First-principles data

ReTe2Cl4 (I-4) by r2SCAN+rVV10 → electric field gradient (EFG) Vzz at rhenium nuclei -8.54 ×10²¹ V/m², asymmetry parameter η of the Re EFG tensor 0.19, magnitude of e²qQ/h at the Re site 401 MHz, maximum rhenium nuclear quadrupole resonance (NQR) frequency 119 MHz
SbO5P (C2/c, monoclinic) by DFT (r2SCAN) → mean atomic volume 12.5 Å³/atom [measured: volume = 12.35 Å³/atom (diffraction)]
Ga2CaSiO6 (C2/c, monoclinic) by DFT (r2SCAN) → average volume of calcium atoms by Bader partitioning 12.0 Å³, average volume of gallium atoms by Bader partitioning 9.2 Å³, average volume of silicon atoms by Bader partitioning 2.7 Å³, average volume of oxygen atoms by Bader partitioning 15.6 Å³
Ni4TiZr2As4 (Pm, monoclinic) by DFT (r2SCAN) → 4d orbital population per Zr atom (occupied states) 3.2, band center ε_4d − EF of occupied Zr states -3.06 eV, 3d orbital population per Ti atom (occupied states) 3.0, band center ε_3d − EF of occupied Ti states -2.33 eV, 3d orbital population per Ni atom (occupied states) 8.9, band center ε_3d − EF of occupied Ni states -2.30 eV
La2MgBi4 (P-4m2) by r2SCAN+rVV10 → single-crystal elastic constant C11 90.3 GPa, single-crystal elastic constant C12 48.3 GPa, single-crystal elastic constant C13 37.7 GPa, single-crystal elastic constant C33 45.0 GPa, single-crystal elastic constant C44 29.4 GPa, single-crystal elastic constant C66 44.7 GPa
WAlScO6 (P-31c, trigonal), hole-type charge carriers by HSE06 + SOC → thermoelectric power (TEP) at 600 K with doping of 1e+18 per cubic centimetre 807 μV K⁻¹, thermoelectric power (TEP) at 600 K with doping of 1e+19 per cubic centimetre 609 μV K⁻¹, thermoelectric power (TEP) at 600 K with doping of 1e+20 per cubic centimetre 411 μV K⁻¹, thermoelectric power (TEP) at 600 K with doping of 1e+21 per cubic centimetre 217 μV K⁻¹
Y2Mo4O15 (P21/c), neutral O vacancy, site 4e at 0.05 0.03 0.29, O-rich by DFT (r2SCAN) → defect formation enthalpy ΔHf 4.87 eV
Mg2ZnO3 (Immm) by DFT (r2SCAN) → magnetization M 0.00 μB per atom
TlRb2I3 (C2/m, monoclinic) by r2SCAN+rVV10 → calculated VBM–CBM gap 3.81 eV
La2NbRh3As4 (P-4m2) by DFT (r2SCAN) → average volume of lanthanum atoms by Bader partitioning 21.3 Å³, average volume of niobium atoms by Bader partitioning 16.6 Å³, average volume of rhodium atoms by Bader partitioning 19.2 Å³, average volume of arsenic atoms by Bader partitioning 19.2 Å³
HgAgCuI4 (I-4, tetragonal) by rVV10 → calculated VBM–CBM gap 0.46 eV
Mn(C3H6O)2(SCN)2 (P-1) by r2SCAN+rVV10 → mean Mn spin moment together with the spin it induces in its surroundings 5 μB
TiGeO4 (Cmmm, orthorhombic), 1/1 superlattice by SCAN → median optical transition energy 7.162 eV
AlPt4Nb2Ti (R-3m, rhombohedral) by hybrid DFT (HSE06) → lowest q = 0 optical phonon frequency ν_opt (minus sign if imaginary) 46.96 cm^-1
double perovskite GdLiCs2Cl6 by r2SCAN+rVV10 shifted to the HSE06 gap → direct absorption onset at α = 10 μm⁻¹ 7.34 eV, absorption coefficient at 589 nm from direct transitions 0.00 per μm, theoretical maximum power conversion efficiency of a 0.5 μm thick solar cell from direct absorption 0.0 %
NaAlS2 (C2/c) by MACE-MPA-0 (machine-learned potential) → B0 26 GPa
MnB4 (P21/c, monoclinic) by DFT (r2SCAN) → spin magnetic moment of Mn 0.74 μB
CuScOS (P4/nmm) by DFT (r2SCAN) → formation energy relative to the convex hull 82 meV atom⁻¹, energy of cohesion 5.52 eV/atom, density 4.79 g/cm3
Hf6Rh7Al16 (Fm-3m), neutral Rh vacancy, site 4a at 0 0 0, Rh-rich by DFT (r2SCAN) → formation energy before geometry optimization 3.02 eV, Δμ_tot 0.0 μB
ZnSrBaS3 (Pnma, orthorhombic) by r2SCAN+rVV10 shifted to the HSE06 gap → na(589 nm) 2.30, refractive index at 589 nm for light polarized along b 2.35, refractive index for 589 nm light polarised parallel to the c-axis 2.31
WC in contact with β-Ga2O3(100) by r2SCAN with HSE06 band edges (remark: this method failed its lab check) → Ec − EF at the interface 0.33 eV, EF − Ev at the interface 3.86 eV
CoCu2Sr2O2S2 (I4/mmm, tetragonal) by DFT (r2SCAN) → largest magnetic moment from the spin density integrated over an atomic sphere 2.36 μB [measured: ordered moment = 3.81 μB (for Co, powder neutron diffraction)]
CuHfSi2 (P4/nmm, tetragonal), (001) in-plane biaxial strain of -2.4% by r2SCAN+SOC → average DOS within approximately ±0.2 eV of the Fermi level 0.325 states/eV per atom, strain energy Es 14.42 meV atom⁻¹, average in-plane normal stress (+ tensile, − compressive) -6.735 GPa
LaCuO2 (Pmma) by DFT (PBEsol) (remark: doubtful: the gap is so narrow that the bands may be inverted) → CBM effective mass 0.72 m_e